Calculated properties

In experiments on C4S6 (P21/c), the volume is 19.62 Å³/atom (293 K, diffraction). With r2SCAN+D3(BJ), we obtain for C4S6 (P21/c) a mean atomic volume of 19.1 Å³/atom.
With DFT-HSE06, we obtain for Mg₄ZrAg (P4/mmm) a lowest zone-centre optic mode frequency (negative when imaginary) of 74.12 1/cm.
Calculations on neutral antisite calcium on the barium sublattice (site 2 of 2) in Ba₃CaF₈ (I4/mmm) (24-atom cell, from the pure elements) with GAM yield a defect formation enthalpy ΔHf of 0.40 eV.
Calculations on ReTcO₆ (Fm3̄m) with DFT-r2SCAN yield a Re 5d partial density of states at the Fermi level per eV per Re atom of 0.35, a Tc 4d partial density of states at the Fermi level per eV per Tc atom of 0.80 and an O 2p partial density of states at the Fermi level per eV per O atom of 0.12.
With r2SCAN+U shifted to the HSE06 gap, we obtain for Ti₇Cl₁₆ (P2₁/c) a theoretical absorption onset energy minus bandgap of 0.20 eV, a photon energy hν at the 10 per micron onset of direct absorption of 1.28 eV, an α at 589 nm (direct transitions only) of 0.94 per μm and a theoretical maximum power conversion efficiency of a 0.5 μm thick solar cell from direct absorption of 21.8 %.
With r2SCAN+rVV10, we obtain for a WC-type molybdenum phosphide (101̄1)/rhombohedral alumina(0001) junction (remark: this method failed a lab check: work of separation) an ideal work of separation (W_sep) of 1.42 J m⁻².
With DFT-r2SCAN, we obtain for CePu₂PN₅ (I4/mcm) a Ce 5d partial density of states at the Fermi level per eV per Ce atom of 0.054, a Ce 4f partial density of states at the Fermi level per eV per Ce atom of 2.42, a Pu 6d partial density of states at the Fermi level per eV per Pu atom of 0.037, a Pu 5f partial density of states at the Fermi level per eV per Pu atom of 0.86, a P 3p partial density of states at the Fermi level per eV per P atom of 0.004 and a N 2p partial density of states at the Fermi level per eV per N atom of 0.026.
Calculations on C13H12S2 (P21212) with r2SCAN+rVV10 yield a second-order elastic constant C11 of 17.1 GPa, a second-order elastic constant C12 of 7.2 GPa, a second-order elastic constant C13 of 11.1 GPa, a second-order elastic constant C22 of 18.1 GPa, a second-order elastic constant C23 of 10.1 GPa and a second-order elastic constant C33 of 12.8 GPa.
Calculations on CaCuSeF (P4/nmm) with DFT-r2SCAN yield a number of electrons in occupied 3d states per Cu atom of 9.8, a band center ε_3d − E_VBM of occupied Cu states of -2.07 eV, a number of electrons in occupied 4p states per Se atom of 5.2, a band center ε_4p − E_VBM of occupied Se states of -3.59 eV, a number of electrons in occupied 2p states per F atom of 5.8 and a band center ε_2p − E_VBM of occupied F states of -6.50 eV.
With DFT-HSE06, we obtain for InSbS₃ (C2/m) a theoretical monolayer band gap of 1.90 eV.
Calculations on Ca₂Zn₁₆Al (R3m) with DFT-r2SCAN yield an interband part of Im ε(ω) at a photon energy of 3 eV of 15 and an interband part of Im ε(ω) at a photon energy of 5 eV of 3.7.
With DFT-r2SCAN, we obtain for Sc₄Au₂ZnGa (R3̄m) (remark: metallic, and in good metals electrons carry most of the heat) a Pugh ratio (K/G) of 3.02, a longitudinal sound velocity vL of 4.28 km s⁻¹, a transverse elastic wave velocity vt of 2.05 km s⁻¹, a Debye velocity of 2.30 km s⁻¹, a TD of 257 K and a minimum lattice contribution to the thermal conductivity of 0.65 W/mK.